With r2SCAN+rVV10, we obtain for a self-trapped hole in Sr2MgBiSb (Cmc21) (remark: no self-trapped carrier was found) an E_trap of 0.00 eV.
With r2SCAN+rVV10 with HSE06 band edges, we obtain for a substitutional F impurity at the S site (F_S) in 2H-WS2 (under the most favorable growth conditions for the defect) a defect formation energy with EF halfway between the VBM and CBM of 1.78 eV.
With HSE, we obtain for Ba2GdInSe5 (barium gadolinium indium selenide) (Cmc2_1) a calculated band gap of 2.04 eV. In experiments on it, the band gap is 2.24 eV (diffuse reflectance).
Calculations on a randomly mixed alloy of Lu2Ru1.5Sn0.5O7 (Fd-3m) with r²SCAN yield a density ρ of 8.64 g/cm3 and a relative volume deviation from Vegard's law of 0.0 %.
Calculations on Am3TaO7 (americium tantalum oxide) (Cmcm) with r²SCAN yield a total spin moment M_spin with spin–orbit coupling (SOC) of 17.52 μB per formula unit.
With r²SCAN, we obtain for Ba2Ag3In2 intermetallic (Cmcm) an elastic stiffness C44 of 14.7 GPa, an elastic stiffness C55 of 30.1 GPa and an elastic stiffness C66 of 9.1 GPa.
With r2SCAN+rVV10, we obtain for POCl3 (Pnma) a number of electrons in occupied 3p states per P atom of 1.4, a barycentre of the filled part of the P 3p band referenced to the valence band edge Ev of -4.59 eV, a number of electrons in occupied 2p states per O atom of 4.9, a barycentre of the filled part of the O 2p band referenced to the valence band edge Ev of -1.57 eV, a number of electrons in occupied 3p states per Cl atom of 5.2 and a barycentre of the filled part of the Cl 3p band referenced to the valence band edge Ev of -1.95 eV.
Calculations on Nb3B2 (niobium boride) (P4/mbm) with r²SCAN yield a density ρ of 7.86 g/cm3, an energy relative to competing phases of -32 meV per atom, a cohesive energy Ec of 7.05 eV/atom and a Fermi-level density of states of 0.27 per eV per atom. Measurements on Nb3B2 (P4/mbm) find a density of 8 g/cm³ (X-ray).
Calculations on the ζ-Fe2N-type W2C(101)/trigonal La2O2S(0001) interface with r2SCAN+rVV10 (remark: this method failed a lab check: work of separation) yield a work of separation of 2.07 J m⁻².
With r²SCAN, we obtain for MnRhAu2 intermetallic (P4/mmm) a Mn-site μ_spin magnitude (incl. SOC) of 4.24 Bohr magnetons and a Rh-site μ_spin magnitude (incl. SOC) of 0.21 Bohr magnetons.
With r²SCAN, we obtain for Ti3MoMn4 intermetallic (P4/mmm) a principal component of the electric field gradient at the molybdenum site of 0.05 ×10²¹ V/m², a quadrupole asymmetry parameter for molybdenum of 0.00, a Mo quadrupolar coupling constant CQ (absolute value) of 0.024 MHz and a highest NQR transition frequency for Mo of 0.007 MHz.
With r²SCAN, we obtain for V6CrFe (Cmmm) a mean Bader charge on vanadium atoms of 0.28 e, a mean Bader charge on chromium atoms of -0.50 e and a mean Bader charge on iron atoms of -1.21 e.
Calculations on HfMoGa2 intermetallic (Pnma) with r²SCAN yield a Mo quadrupolar coupling constant CQ (absolute value) of 3.38 MHz and a highest NQR transition frequency for Mo of 0.953 MHz.
With r2SCAN+rVV10, we obtain for I4/mmm In(101) on Fm-3m Rb2PtCl6(111) a shortest interatomic distance across the interface of 2.81 Å and an interface dipole barrier of -0.970 eV.
Calculations on CaZr5C3 (P21/m) with r²SCAN (remark: the magnetic order is undecided) yield a max. atomic moment of 0.11 Bohr magnetons, a magnetization of 0.00 T and an absolute DOS spin polarization at EF of 2 %.
With r2SCAN+D3(BJ)+SOC, we obtain for a (001) slab of CsAuSe2S (C2/c) (10.6 Å slab) a CBM depth below vacuum of 3.16 eV.
Calculations on RbCr5Se8 (rubidium chromium selenide) (C2/m) (temperature: 300 K) with r²SCAN yield an upper cut-off frequency enclosing 50% of the integrated spectral thermal conductivity κ(ω) of 63 cm-1 and an upper cut-off frequency enclosing 90% of the integrated spectral thermal conductivity κ(ω) of 136 cm-1.
Calculations on a substitutional Se impurity at the As site (Se_As) in GeSi2As3 (C2/m) (4i position, fractional coordinates 0.04, 0, 0.33) with r2SCAN+rVV10 with HSE06 band edges yield a zero-phonon line for hole capture in charge state 0 of 1.01 eV, a lattice relaxation energy for hole capture by the 0 charge state of 0.36 eV, a mean phonon energy ħω for hole capture at q = 0 of 18 meV, a lower bound on the Huang–Rhys factor S for hole capture in charge state 0 of 20.6, a classical barrier ΔEb for non-radiative hole capture in the 0 charge state of 0.29 eV and an emission peak energy for radiative hole capture in charge state 0 of 0.65 eV.
With r2SCAN with HSE06 band edges, we obtain for the O vacancy (V_O) in Tm2Ti2O7 (thulium titanium oxide) (Fd-3m) (48f position, fractional coordinates 0.42, 0.12, 0.12, synthesis conditions most favouring the defect) (remark: further charges may be stable) a defect formation energy with EF halfway between the VBM and CBM of -1.03 eV.
Calculations on rhombohedral KNbO3 (R3m) (-1% biaxial strain in the (0001) plane) with r2SCANh yield a calculated smallest valence-to-conduction band gap at the same k-point of 4.355 eV.
Calculations on chalcopyrite LiGaTe2 (I-42d) with HSE06+D3 yield an average volume per atom of 27.9 Å3/atom.
With HSE, we obtain for Au on Al's site in amorphous AlN (remark: this method missed its lab check in oxides; a learned potential made the glass; only 3 of 6 sites gave a value; often inside a band) a standard deviation over sites of the vertical charge transition level above the VBM, charge 0 to +1 of 0.04 eV.
Calculations on YPtCuIn intermetallic (F-43m) with r²SCAN yield a density of states at the Fermi level of 0.48 per eV per atom.
Calculations on La5B4N9 (Pbcm) with r²SCAN yield a K0 of 133 GPa.